compound & space group & case & functional & result & experimental value \\
\hline
(010) AgF2 surface & Pbcn, No. 60 & 5.3 Å thin film & GGA-PBEsol & conduction band minimum below the vacuum level 7.2 eV & - \\
SrPdAgSn2 & I-4m2, No. 119 & - & r²SCAN & shortest Ag–Sn distance 2.71 Å; shortest Pd–Sn distance 2.71 Å; shortest Sr–Pd distance 3.63 Å & - \\
Fe2CoNi3 & Cmmm, No. 65 & - & r²SCAN & width of the hyperbolic region 0.00 eV; average interband contribution to Im(ε) in the 800–2500 nm range 22 & - \\
CaMg4Ga & Pmma, No. 51 & - & r²SCAN & abs(C_Q) for Ga 18.4 MHz; highest pure quadrupole resonance frequency of gallium 9.19 MHz & - \\
Cs2VF6 & Immm, No. 71 & - & r²SCAN+U & F_vib including zero-point energy at 50 K 42 meV per atom; F_vib including zero-point energy at 100 K 36 meV per atom; F_vib including zero-point energy at 200 K 15 meV per atom; F_vib including zero-point energy at 298 K -15 meV per atom; F_vib including zero-point energy at 600 K -148 meV per atom; F_vib including zero-point energy at 1000 K -382 meV per atom & - \\
K2MgH3F & Immm, No. 71 & under 3 GPa pressure & r²SCAN+D4 & lowest zone-centre optic mode frequency (negative when imaginary) 123.8 cm-1; ⟨ε_∞⟩ 2.675; zero-frequency electronic refractive index (directional average) 1.635 & - \\
LaYZn2Ga2 & P3m1, No. 156 & - & r²SCAN & average Bader volume of La 23.9 Å^3; average Bader volume of Y 16.2 Å^3; average Bader volume of Zn 20.3 Å^3; average Bader volume of Ga 24.4 Å^3 & - \\
KBaTaS4 & P2_1/m, No. 11 & - & r²SCAN+rVV10 & bandgap pressure coefficient α_P -58.7 meV/GPa; calculated derivative of the band gap with respect to ln V 1.16 eV; calculated volume deformation potential of the minimum direct band gap 1.01 eV; bulk modulus 19.8 GPa & - \\
α-GaTe & - & geometry from r2SCAN plus rVV10 nonlocal correlation & G0W0@r²SCAN & calculated lowest direct bandgap 1.93 eV & band gap = 1.65 eV (micro-photoluminescence) \\
KIn(C2O4)2·4H2O & I4_1/a, No. 88 & - & r²SCAN+rVV10 & bandgap pressure coefficient α_P 5.9 meV/GPa; calculated derivative of the band gap with respect to ln V -0.23 eV; calculated volume deformation potential of the minimum direct band gap -0.35 eV; bulk modulus 38.6 GPa & - \\
wurtzite ZnTe & - & substitutional Sb on the Te site & r²SCAN+rVV10 with HSE06 band edges & transition level ε(0/-1) measured from the VBM 0.15 eV; transition level ε(0/-1) measured down from the CBM 2.19 eV & - \\
Sc3InGa2N6 & P3m1, No. 156 & in the Sc3InAl2N6 lattice & HSE & calculated E_g (direct) 2.107 eV & - \\
ZnPtF6 & P-31c, No. 163 & at 300 kelvin & r²SCAN & cubic anharmonic force as a percentage of the harmonic force at classical thermal displacements 17; % of heat-carrying phonon scattering from 4ph processes 8; wave-like tunneling share of κ_L in percent 8 & - \\
ZrSn2S4Se2 & C2/m, No. 12 & - & HSE06+D3 & average distance from the Zr site to its 6 nearest neighbors 2.650 Å & - \\
Y2MnPdO6 & P2_1/c, No. 14 & at 600 kelvin & r²SCAN+U & intragrain lattice thermal conductivity along a for a grain size of 100 nm 2.1 W m-1 K-1; lattice contribution to the thermal conductivity along b within one grain of size 100 nm 2.3 W m-1 K-1; κ_L along c in a single 100 nm grain 1.9 W m-1 K-1 & - \\
SrAcNiO4 & I4mm, No. 107 & - & HSE & calculated E_g (one spin channel) 3.55 eV & - \\
Nb4GaC2P & P-6m2 & neutral C vacancy, 32-atom cell & r²SCAN & DOS within ~0.4 eV of E_F 0.396 states/eV per atom & - \\
β-ZnP2 & - & - & evGW0 from r²SCAN & minimum vertical QP gap in eigenvalue-only self-consistent GW with fixed W (evGW0) 1.66 eV & band gap = 1.6 eV (beta, monoclinic, exciton optical spectroscopy) \\
Y2OsNiSi4 & Pm, No. 6 & - & r²SCAN & length of lattice vector a 4.062 Å; b 4.004 Å; c lattice constant 8.641 Å; ρ_calc 6.554 g cm⁻³; average nearest-neighbor distance 2.487 Å; mean separation ⟨d⟩ between silicon and its 3 closest neighbors 2.363 Å & - \\
Zr10Ti2PdIn3 & Pmm2, No. 25 & pair in the close arrangement & r²SCAN+SOC & DOS within ~0.4 eV of E_F 1.050 states/eV per atom & - \\
CaFe4B4 & P4_2/n, No. 86 & - & r²SCAN & B_0 157 GPa & - \\
Nb6C3N & R3, No. 146 & - & r²SCAN & second-order elastic constant C15 -1.6 GPa & - \\
Ba(AsF3)(AsF6)2 & P2_12_12_1, No. 19 & - & r²SCAN shifted to the HSE06 gap & real part of the refractive index for E ∥ a at 589 nm 1.44; index of refraction for b-polarized light (589 nm) 1.44; n (E ∥ c, λ = 589 nm) 1.43 & - \\
ScPd2Al2 & C2/m, No. 12 & - & r²SCAN & g(E_F) 0.35 per eV per atom & - \\